We ran r2SCAN meta-GGA on Cu2CdSiSe4 [#82] and found that its E_f is -0.5 eV atom⁻¹.
When B1 LiCl is calculated with TPSS, the calculated direct band gap is 6.760 eV. Experiment gives LiCl (Fm-3m) an optical gap of 8.6 eV (lowest absorption peak).
When Zr2ReRu5B [#107] is calculated with r2SCAN meta-GGA, the mass per unit volume is 11.22 g cm⁻³, the energy of cohesion is 6.61 eV atom⁻¹ and the DOS at EF is 0.81 per eV per atom.
We ran HSE06 hybrid DFT on CaI2 [#164] and found that its calculated lowest direct bandgap is 5.28 eV.
When LiPtAl2 [#225] is calculated with r2SCAN meta-GGA, the spectral width of the transparent region above the lowest plasmon frequency is 0.24 eV, the hyperbolic bandwidth is 0.00 eV, the chroma √(a*² + b*²) is 55, the CIELAB L* is 69, the a* is 48 and the b* color value (+ yellow, − blue) is 26.
When ordered ZnSe0.5Te0.5 [#156] is calculated with DFT (PBEsol), the lowest optical phonon frequency at Γ (imaginary shown as negative) is 43.96 cm^-1.
When Si with 5% Ge, doped with 10^18.5 cm⁻³ Ga, grown at 700 °C is calculated with VASP (PBEsol), the log₁₀ of the free-hole density nh in cm⁻³ is 18.42, the acceptor level measured from the valence-band edge is 0.0348 eV and the supersaturation (μ − μ_sat) is -0.259 eV.
When ordered Mg0.75Hg0.25 [#194] is calculated with r2SCAN+rVV10, the cell volume per atom is 21 Å^3/atom. When it is measured, the volume is 22.16 Å³/atom (diffraction).
When ZrOs2 [#194] is calculated with DFT (PBEsol), the DOS near EF (about ±0.4 eV) is 0.888 states/eV per atom, the polycrystalline shear modulus in the Voigt-Reuss-Hill approximation is 97.43 GPa, the aggregate Young's modulus Y (VRH) is 262.8 GPa, the stiffness matrix element C11 is 443.4 GPa, the stiffness matrix element C12 is 225.2 GPa and the stiffness matrix element C13 is 211.1 GPa.
We ran r2SCAN meta-GGA on TlCr(SO4)2 [#147] (remark: the magnetic order is undecided) and found that its net spin moment is 0.2 Bohr magnetons per atom.
We ran r2SCAN+rVV10 on Sc2Zr2C3 [Cmmm] and found that its cell volume per atom is 15 Å^3/atom.
When SrBi2O6 [#162] is calculated with r2SCAN meta-GGA, the clamped-ion permittivity ε∞ computed with the r2SCAN functional is 4.05.
When Ba2Mn2PdSb4 [#99] is calculated with r2SCAN meta-GGA, the net spin moment is 0.0 Bohr magnetons per atom.
When CePd2Sn2 [#129] is calculated with r2SCAN meta-GGA, the mass per unit volume is 8.72 g cm⁻³, the energy of cohesion is 4.54 eV atom⁻¹ and the DOS at EF is 0.55 per eV per atom.
We ran HSE06@PBE on MgB2SnO6 [R-3] and found that its calculated energy gap is 5.8 eV.
We ran DFT-LDA on MgZnSe2 [R3m] and found that its direction-averaged hole mass mh (harmonic mean) is 0.317 m₀.